Calculated properties

- AgTaS3 in Cmcm: r2SCAN with spin–orbit coupling (remark: The undoped crystal's own electrons and holes change the coefficient by 10 μV/K or more up to 10¹⁹ per cm³ at 300 K, up to 10²⁰ at 600 K and up to 10²⁰ at 900 K, and the second set's often at heavier doping and lower temperature too. Those values hang on the gap, and on giving electrons and holes the same relaxation time. r2SCAN usually makes a gap too narrow. HSE06 gives these bands a gap of 0.41 eV) undoped electrical conductivity over relaxation time along the c axis at 300 K 1.4 ×10¹⁸ per Ω m s, undoped electrical conductivity over relaxation time along the c axis at 600 K 4.1 ×10¹⁸ per Ω m s, undoped electrical conductivity over relaxation time along the c axis at 900 K 7.5 ×10¹⁸ per Ω m s
- Sr5Se7 in P-1: HSE06 hybrid DFT calculated energy band gap 2.49 eV
- hexagonal Ti2AlC(0001)/rhombohedral As(0001) interface: r2SCAN+rVV10 work of separation (WoS) 3.21 J m⁻², d_min (film–substrate) 2.51 Å, contact potential difference 0.30 eV
- RbMgP3O6 in R3: PBEsol+D3 calculated E_g^dir 4.042 eV
- ScVCo2Sb2 in Pmn21: r2SCAN meta-GGA electron occupation of the 5s subshell per antimony atom 1.5, Sb 5s-band center vs. VBM (occupied states) -10.01 eV, electron occupation of the 5p subshell per antimony atom 3.8, Sb 5p-band center vs. VBM (occupied states) -3.49 eV
- C17H16N2 in P-1, N vacancy, site 2i at 0.17 0.87 0.19, in equilibrium with the phases into which the crystal would decompose: r2SCAN+rVV10 with HSE06 band edges defect formation energy at the valence band maximum (q = +1) -0.28 eV, defect formation energy at the valence band maximum (q = 0) 0.08 eV, defect formation energy at the valence band maximum (q = -1) 3.14 eV
- Na3MnRh3S8 in R-3m: r2SCAN meta-GGA sodium electric field gradient (V_zz) -0.34 ×10²¹ V/m², Na quadrupolar asymmetry parameter η_Q 0.61, magnitude of the Na quadrupole coupling constant 0.848 MHz, highest-frequency Na NQR line 0.449 MHz, manganese electric field gradient (V_zz) 1.78 ×10²¹ V/m², Mn quadrupolar asymmetry parameter η_Q 0.00
- P63/mmc BN(0001) on Fm-3m Mg2Sn(111): r2SCAN+rVV10 work of separation (WoS) 0.377 J m⁻², d_min (film–substrate) 2.62 Å, interface dipole barrier -1.19 eV
- TiCuZnAl in F-43m: OFR2 formation energy from the elements -0.21 eV/atom
- La2Zn17 in R-3m, (10-11)-oriented surface, top layer Zn, then LaZn2: r2SCAN meta-GGA WF 3.83 eV
- CaMo2O4 in Cmcm: r2SCAN+U shear modulus 72.2 GPa, elastic modulus (E) 190 GPa, Poisson's ratio σ 0.31, ρ_calc 5.85 g cm⁻³, bulk modulus B 170 GPa, elastic anisotropy (universal index) 0.54
- DyPt2Ge2 in I4/mmm: r2SCAN meta-GGA density of states at the Fermi level with spin-orbit coupling 0.48 per eV per atom
- Li2MnSiSe4 in I-42m, +0.75% biaxial strain in the (001) plane: MS2 conduction-band effective mass 1.76 m0
- Ti3VZn4 in Pmmm: r2SCAN meta-GGA total magnetic moment per atom 0.00 μB/atom
- Ca3SiO in Imma, B_Si defect, in the growth that favours it most: r2SCAN with HSE06 band edges defect formation energy at the valence band maximum (q = +1) 2.59 eV, defect formation energy at the valence band maximum (q = 0) 2.19 eV, defect formation energy at the valence band maximum (q = -1) 2.33 eV
- Cu3NiCl8 in C2/m: r2SCAN+U+rVV10 distance between the nearest copper and chlorine atoms 2.28 Å, distance between the nearest nickel and chlorine atoms 2.36 Å
- C13H11BrN2O in P-1: r2SCAN+rVV10 elastic stiffness C45 -0.3 GPa, elastic stiffness C46 0.1 GPa, elastic stiffness C56 -0.1 GPa
- KU2Se6 in Immm: r2SCAN+rVV10 bare intraband plasma frequency ħω_p 3.64 eV, minimum unscreened plasma energy over polarizations 0.15 eV, first (lowest) plasmon energy 15.50 eV, absorptance averaged over the solar spectrum in the opaque limit 62 %, width of the hyperbolic region 1.33 eV
- NaNbAs2O7 in P1: r2SCAN meta-GGA mean Bader charge on sodium atoms 0.91 e, mean Bader charge on niobium atoms 2.84 e, mean Bader charge on arsenic atoms 2.35 e, mean Bader charge on oxygen atoms -1.21 e
- LiFe3Co3P4 in P-6m2, double counting: fixed, kelvin: 600: PBEsol+DMFT at 600 K with a fixed double counting magnetic-ion contribution to the states at the poorer edge of the DMFT gap (0 if there is no gap or a wide band sets it) 0.00 %
- Ba5Ga2As in I4/mcm: r2SCAN meta-GGA relative change in magnetic moment per unit volumetric strain, (dM/M)/(dV/V) 0.40, bulk modulus B 24.0 GPa
- Zn3Be4O7 in P21, F_O defect: a hydrogen-like model (on r2SCAN's band mass) (remark: a hydrogen-like estimate) dopant donor level below the CBM (HSE06) 0.08 eV, HSE06 depth of the defect's deepest level from the nearer band edge 0.08 eV
- Na3Li3HgBr8 in R-3m: r2SCAN+rVV10 atomic volume 24.4 Å³ per atom
- D022 NbPd3, -1% biaxial strain in the (110) plane: r2SCAN-L atomic volume 15.4 Å³ per atom [expt.: unstrained NbPd3 (I4/mmm): volume 15.01 Å³/atom (diffraction)]
- Pt2PdIn4 in R-3m, (10-11)-oriented surface, 7.2 Å film: PET-OMAD-S (machine-learned potential) surface formation energy 0.81 J m⁻²
- NpB2Ge in R-3m: DFT-LDA formation energy from the elements 0.51 eV/atom
- FeTiN in P4/nmm: r2SCAN meta-GGA maximum local moment m_max 2.67 μB, spontaneous magnetization 0.00 T, magnitude of the spin polarisation of the Fermi-level density of states 0.00 %, energy change from FM to the most stable non-FM ordering -25 meV per magnetic atom
- SrGaGe in P63/mmc: r2SCAN meta-GGA critical temperature for superconductivity with Coulomb parameter μ* = 0.10 4.6 K, critical temperature for superconductivity with Coulomb parameter μ* = 0.16 2.6 K
- HfTiAs2 in P63mc: r2SCAN meta-GGA interband ε_2 at 0.5 eV 54, interband ε_2 at 0.75 eV 45, interband ε_2 at 1 eV 37, interband ε_2 at 1.25 eV 31, interband ε_2 at 1.5 eV 25, interband ε_2 at 2 eV 16
- CuCdBS3 in Cc, (11-2) surface: r2SCAN+rVV10 surface formation energy 0.56 J m⁻²
- NiAs-type CoS: TPSS formation energy from the elements -0.26 eV/atom [expt.: formation enthalpy -20.2 kcal/mol, or -0.438 eV/atom (298 K)]
- Ga6NP4As in R3: DFT (PBEsol) atomic volume 18.7 Å³ per atom